DFT results

crystal  symmetry  system  experiment  functional  remark  result
intermetallic IrPd2Pt9  P4/mmm  -  -  r²SCAN  -  worst-axis ρ0λ 7.49 ×10⁻¹⁶ Ω m²
Bi1 Cd1 Cl1 O2  P21/m  -  -  r2SCAN+rVV10  -  highest lattice vibrational frequency 592 cm^-1; highest LO phonon frequency at Γ 580 cm^-1; phonon band centre 236 cm^-1; Debye temperature from the mean phonon frequency 453 K; maximum phonon gap width Δω_max 32 cm^-1; zero-point energy 43.9 meV atom⁻¹
intermetallic LiVCoGa  F-43m  -  -  r²SCAN  -  cell volume per atom 12 Å³/atom
Ca2CoAl4Ge2  I4/mmm  -  -  r²SCAN  -  4p orbital population per Ge atom (occupied states) 3.6; occupied Ge 4p band centre relative to EF -2.51 eV
Al8Ge (aluminum germanide)  I4/mmm  -  -  r²SCAN  -  reflectance at 450 nm 91 %; reflectance at 550 nm 89 %; reflectance at 633 nm 88 %; reflectance at 650 nm 88 %
Cd3 O2 S1  Cc  holes in the valence band  -  r2SCAN + SOC  The undoped crystal's own electrons and holes change the coefficient by 10 μV/K or more up to 10¹⁹ per cm³ at 600 K and up to 10²⁰ at 900 K, and the second set's often at heavier doping and lower temperature too. Those values, of which some even have their sign reversed, hang on the gap, and on giving electrons and holes the same relaxation time. r2SCAN usually makes a gap too narrow. HSE06 gives these bands a gap of 1.14 eV  maximum S²σ/τ at room temperature for abs(S) ≥ 100 μV/K 11 ×10¹⁰ W/(m K² s)
barium nickel vanadate (BaNi2V2O8)  R-3  temp. 300 K  -  r2SCAN+U  -  v_median of heat carriers along the axis of smallest κ 1.9 km s⁻¹; median relaxation time τ of the heat carriers in the most thermally resistive direction 11 ps
Ba2AuAs (barium gold arsenide)  Fm-3m  -  -  vdW-DF2  -  calculated band gap 0.6 eV
Pnma Ru2Si(100) on I4/mmm Pt2Si(101)  -  -  -  r2SCAN+rVV10  -  work of separation 4.49 J/m²; shortest interatomic distance across the interface 2.42 angstrom; contact potential across the interface -0.60 eV
HfW2(111) [Fd-3m]/CrBr3(0001) [R-3]  -  -  -  r2SCAN+rVV10 with HSE06 band edges  this method failed a lab check: a barrier's change between two metals on one substrate  φBn 1.09 eV; φBp 1.91 eV
intermetallic HfRuIrIn  F-43m  -  -  GGA-PBEsol  -  DOS near EF (about ±0.2 eV) 0.121 states/eV per atom
intermetallic ZrTiAl4  F-43m  -  -  r²SCAN  -  g(EF) 0.20 per eV per atom
Mo2Mn3Si (molybdenum manganese silicide)  R-3m  -  -  r²SCAN  -  formation enthalpy -0.1 eV per atom
Hf2GaAs3  P-4m2  -  -  r²SCAN  -  elastic constant C11 217 GPa; elastic constant C12 70.4 GPa; elastic constant C13 68.3 GPa; elastic constant C33 225 GPa; elastic constant C44 43.2 GPa; elastic constant C66 119 GPa
intermetallic MgZn10Ga2  Fmmm  -  -  r²SCAN  -  volume-normalized absorption cross section of a small nanosphere in water (400–700 nm) 5.0 μm²/μm³; volume-normalized absorption cross section of a small nanosphere in water (700–1350 nm) 1.3 μm²/μm³
GaAl2N2Sb  I-4m2  -  -  PET-OMat-S (machine-learned potential)  -  lowest zone-center optical phonon frequency (negative if imaginary) 20.43 cm^-1
O12 Te1 Y6  R-3  point defect F_O, 18f site at (0.03, 0.22, 0.4), most favorable growth conditions for the defect  -  r2SCAN with HSE06 band edges  -  charge-state +1 formation energy (EF at the VB maximum) -2.27 eV
intermetallic LaNiZn  Pnma  -  -  r²SCAN  -  average energy of a set of vacancies 1.14 eV
GdWB4 (gadolinium tungsten boride)  Pbam  -  -  r²SCAN  -  magnetisation μ0M 1.27 T
Cu1 O1 Sb1 Se2 Sr1  P21/m  point defect Dy_Sr, in the growth environment that most promotes this defect  -  r2SCAN with HSE06 band edges  -  formation energy (EF = Eg/2) 1.31 eV
Hf2S(0001) [P63/mmc]/Li3PO4(100) [Pnma] interface  -  -  -  r2SCAN+rVV10  -  shortest interatomic distance across the interface 2.30 angstrom; interfacial dipole shift 2.34 eV
C24H20O4  P21/c  -  a = 9.172, b = 6.048, c = 9.545 Å (290 K, synchrotron powder XRD, on the paper's own axes)  r2SCAN+D3(BJ)  -  unit cell dimension c 18.20 angstrom; density 1.425 g/cm3; average nearest-neighbor distance 1.159 angstrom; conventional unit cell angle β 126.1 °; shortest center-to-vertex distance in the O coordination polyhedron 1.234 angstrom; longest O–X distance (X = first-shell neighbor) 1.438 angstrom
intermetallic Ba3Bi2  P-3m1  -  -  r2SCAN+rVV10 shifted to the HSE06 gap  -  calculated E_onset − Eg 0.30 eV; energy at which direct absorption first reaches 10 per micrometre 1.35 eV; absorption coefficient at 589 nm from direct transitions 23 per μm; maximum theoretical PV efficiency for a 0.5-micrometer-thick absorber (direct absorption only) 14.9 %
Pd3In  Pm-3m  +2% uniaxial strain along [001]  -  r²SCAN  -  density 11.25 g/cm3; average nearest-neighbor distance 2.803 angstrom; shortest center-to-vertex distance in the In coordination polyhedron 2.803 angstrom; longest In–X distance (X = first-shell neighbor) 2.844 angstrom; average strain perpendicular to the loading direction -0.867 %